- chalcopyrite P2SnZn, Mn-on-Sn substitution (MnSn), under the most favorable growth conditions for the defect: r2SCAN with HSE06 band edges defect formation energy at the valence band maximum (q = -1) 1.79 eV, defect formation energy at the valence band maximum (q = -2) 2.70 eV
- YZrSb in I4/mmm, (001) surface: the study of adsorption in the RPA (on RPBE's orbitals and structures) RPA site-preference energy of CO (top minus best other site) 0.30 eV
- AsBe2H2K in Cmcm, no. 63: DFT (r2SCAN) effective hole mass parallel to a 0.49 m0, c-axis hole effective mass 1.6 m0, m*h,b 1.8 m0
- Se2Ta5 in I4/mmm, no. 139: optB86b-vdW theoretical band gap 0.0 eV
- Rh(001) on ZnO(10−10) (wurtzite structure): r2SCAN+rVV10 equilibrium interface separation deq 1.98 Å
- PdGeSeS2 in C2/m, Ge vacancy: r2SCAN+rVV10 with HSE06 band edges (2+/+) level relative to the valence band maximum 0.67 eV, (2+/+) level's depth below the conduction band minimum 1.37 eV, (+/0) level relative to the valence band maximum 0.70 eV, (+/0) level's depth below the conduction band minimum 1.34 eV
- AlPPd5 in P4/mmm, no. 123: DFT (r2SCAN) first-neighbor distance r(Pd–P) 2.41 Å, first-neighbor distance r(Pd–Al) 2.75 Å
- Co(O2)F2 in P2/c: r2SCAN+U+rVV10 effective mass of electrons along the crystallographic c axis 7.7 m0
- AlCuSeTe in I212121, no. 24: HSEsol+SOC atomic volume 24 Å3/atom
- Ge2Lu4O12Zr in C2/m, no. 12: hybrid DFT (HSE06) atomic volume 12 Å3/atom
- Zr2GeN in P63/mmc: SevenNet-l3i5 (machine-learned potential) softest optical mode frequency at q = 0 (negative if unstable) 67.81 cm^-1
- CaFeOSe in Pnma, no. 62: r2SCANh theoretical direct band gap 2.67 eV, mass density 4.19 g/cm^3, energy above the convex hull of competing phases 4 meV/atom [measured: CaFeOSe (polar orthorhombic layered polymorph (Cmc21)): band gap 2.11 eV (powder, diffuse reflectance UV-visible spectroscopy)]
- O12TeY6 in R-3, no. 148, Y vacancy hopping, ion charge: 3, path: the easiest: HSE06 on a learned potential's paths diffusion energy barrier 2.76 eV
- CaNbO4 in P-1: DFT (r2SCAN) total (electronic + ionic) dielectric constant 11
- S4TiZr in C2/m, no. 12: MACE-MPA-0 (machine-learned potential) atomic volume 22 Å3/atom
- Al8Cu4Pr in I4/mmm, no. 139: DFT (r2SCAN) bulk modulus B 111 GPa
- Br5K2Mn in I4mm, no. 107: r2SCAN+U+rVV10 net magnetization 0.5 μB per atom
- Zn4(P2S6)3 in C2/m, As on S's site, site 4i at 0.4 0 0.12: r2SCAN+rVV10 with HSE06 band edges emission linewidth at 300 K for hole capture by the -1 charge state 0.54 eV
- Al5Cr6Mn in Cmmm, no. 65: PBEsol+DMFT maximum dynamically screened moment of a d shell in the paramagnetic state 2.489 μ_B, largest unscreened (instantaneous) d-shell local moment 3.010 μ_B
- Ag3GdIr3LiO32S8 in C2, no. 5: DFT (r2SCAN) mass density 5.14 g/cm^3, energy above the convex hull of competing phases 14 meV/atom, cohesive energy (E_coh) 4.48 eV per atom
- AlHf2Pt3 in R-3m, no. 166: MACE-MPA-0 (machine-learned potential) Hill shear modulus 80.57 GPa, aggregate Young's modulus Y (VRH) 210.9 GPa, elastic stiffness constant C11 329.4 GPa, elastic stiffness constant C12 115.7 GPa, elastic stiffness constant C13 112.2 GPa, elastic stiffness constant C33 318.7 GPa
- AuBaLaSe2Te in Cmcm, no. 63, Zr-on-La substitution (ZrLa), under the most favorable growth conditions for the defect: r2SCAN+rVV10 with HSE06 band edges (remark: further charges may be stable) defect formation energy at the valence band maximum (q = +1) 0.22 eV, defect formation energy at the valence band maximum (q = 0) 1.35 eV, defect formation energy at the valence band maximum (q = -1) 3.24 eV
- Sr2MgAu3As4 in P-4m2: DFT (r2SCAN) N_4d(EF) of Sr in states/(eV·Sr atom) 0.073, N_5d(EF) of Au in states/(eV·Au atom) 0.064, N_4s(EF) of As in states/(eV·As atom) 0.024, N_4p(EF) of As in states/(eV·As atom) 0.22
- BaNi2Rh in Pmmn, no. 59: DFT (r2SCAN) ħω_p (intraband, unscreened) 2.66 eV, smallest principal value of unscreened ħω_p 0.91 eV, first (lowest) plasmon energy 8.58 eV, plasmonic figure of merit −ε′/ε″ at 633 nm 0.15, solar absorptance at zero transmittance 43 %
- InAs/AlAs1−xSbx (x = 0.75) interface grown on InP(001): HSE06 with spin–orbit coupling conduction band offset Ec(second layer) − Ec(first layer) 1.05 eV, valence band offset Ev(first layer) − Ev(second layer) -0.109 eV, theoretical Eg(first layer) 0.319 eV, theoretical Eg(second layer) 1.26 eV
- AgAsPtS2 (1 0 0) surface in Cmc21, no. 36, AgAsPtS2-terminated, with AgAsPtS2 beneath, from the bulk band edges: hybrid DFT (HSE06) surface ionization potential (IP) 5.8 eV
- Cd7S3Te4 in Imm2, no. 44: DFT (PBEsol) softest optical mode frequency at q = 0 (negative if unstable) 24.03 cm^-1
- Bi2CsInRb2 in Ibam, no. 72: r2SCAN+rVV10 atomic volume 47 Å3/atom
- Fe4NiTi5 in P4/mmm, no. 123: DFT (r2SCAN) resistivity–mean free path product along the worst axis 19.5 ×10⁻¹⁶ Ω m², degree of spin polarization of the current 46 %
- anti-CdCl2-type Cs2O in R-3m, O vacancy: r2SCAN+rVV10 with HSE06 band edges (remark: further charges may be stable) emission linewidth at 300 K for hole capture by the +1 charge state 0.32 eV
- Al0.875Ga0.125P0.1875Sb0.8125/InxAl1−xSb (x = 0.1875) interface grown on Al0.8125Ga0.1875Sb(110): HSE06 with spin–orbit coupling conduction band offset Ec(second layer) − Ec(first layer) 0.187 eV, valence band offset Ev(first layer) − Ev(second layer) -0.157 eV, theoretical Eg(first layer) 1.30 eV, theoretical Eg(second layer) 1.33 eV
- AlGa2InP4 in Amm2, no. 38: PET-OMAD-S (machine-learned potential) atomic volume 21 Å3/atom